DFT results

F6FeNb (Fm-3m), alternating spin-up and spin-down (111) planes
functional: DFT-PBEsol
cell volume per atom: 16.0 Å³ per atom
observed: F6FeNb (R-3): volume 14.92 Å³/atom (diffraction)

La3Cu2AmO8 (P4mm)
functional: r2SCAN+U
cell volume per atom: 14.0 Å³ per atom